Simulation summary

| Crystal | Symmetry | System | Functional | Result | experiment |
|---|---|---|---|---|---|
| HfZrTi2Si8 (hafnium zirconium titanium silicide) | Pm | +1.6% (100) biaxial strain | r2SCAN | lattice constant a 7.150 angstrom; b 3.666 angstrom; length of lattice vector c 7.440 angstrom; volumetric mass density 5.182 g/cm³; average distance from each atom to its closest neighbor 2.537 angstrom; shortest Zr–neighbor distance in the first coordination shell 2.706 angstrom | - |
| LiAl(PO4)(OH) | P-1 | - | revPBE+D3 | lattice constant a 5.026 angstrom; b 5.214 angstrom; length of lattice vector c 7.024 angstrom; interaxial angle alpha 106.51 deg; angle β between lattice vectors a and c 109.13 deg; γ 98.22 deg | a = 5.18, b = 7.15, c = 5.04 Å (triclinic montebrasite, structure determination from earlier work, on the paper's own axes) |
| intermetallic TaNi4Cu | F-43m | Al_Ni defect, sublattice concentration 1/16 | r2SCAN | lattice constant a 6.580 angstrom; average distance from the dopant site to its 6 nearest neighbors 2.307 angstrom; atomic volume change ΔΩ/Ω0 1.263 % | - |
| alpha-quartz silica | P3221 | Se_O defect, sublattice concentration 1/18 | HSE06 | lattice constant a 5.051 angstrom; length of lattice vector c 5.560 angstrom; average distance from the dopant site to its 2 nearest neighbors 2.237 angstrom; atomic volume change ΔΩ/Ω0 6.443 % | - |
| Ca2CoI6 (calcium cobalt iodide) | P-31m | at 1 GPa | r²SCAN+rVV10 | lattice constant a 7.426 angstrom; length of lattice vector c 6.722 angstrom; volumetric mass density 4.659 g/cm³; average distance from each atom to its closest neighbor 2.895 angstrom; Co-site bond length averaged over the 6 nearest neighbours 2.841 angstrom | - |
| CdI2-type vanadium(II) chloride | - | - | r2SCAN | lattice constant a 3.576 angstrom; length of lattice vector c 6.089 angstrom | a = 3.601, c = 5.835 Å (CdI2 type) |
| intermetallic V5Mo | P-3m1 | Hf_V defect (site 1 of 3), sublattice concentration 1/30 | r2SCAN | lattice constant a 4.276 angstrom; length of lattice vector c 5.252 angstrom; average distance from the dopant site to its 8 nearest neighbors 2.727 angstrom; atomic volume change ΔΩ/Ω0 1.772 % | - |
| Pt2AuTe3 | P-3m1 | - | r2SCAN | lattice constant a 7.923 angstrom; length of lattice vector c 5.240 angstrom | - |
| corundum-type indium oxide | - | +1.5% (11-20) biaxial strain | r2SCAN | lattice constant a 5.551 angstrom; length of lattice vector c 14.78 angstrom; volumetric mass density 7.118 g/cm³; average distance from each atom to its closest neighbor 2.132 angstrom; shortest In–neighbor distance in the first coordination shell 2.128 angstrom; longest In bond length in the first coordination shell 2.286 angstrom | unstrained In2O3 (α, corundum, R-3c): a = 5.487, c = 14.51 Å, density 7.3115 g/cm³ |
| B2 IrY | Pm-3m | - | MS2 | lattice constant a 3.401 angstrom | a = 3.4 Å (diffraction) |
| orthorhombic iodine | - | - | LDA | lattice constant a 7.146 angstrom; b 4.333 angstrom; length of lattice vector c 9.524 angstrom | a = 4.78, c = 9.77 Å (on the paper's own axes) |
| C7Mo2Si5 | R3m | In_Mo defect (site 2 of 2), 12.5% In substitution | r2SCAN | lattice constant a 3.106 angstrom; length of lattice vector c 55.93 angstrom; average distance from the dopant site to its 4 nearest neighbors 2.199 angstrom; atomic volume change ΔΩ/Ω0 0.944 % | - |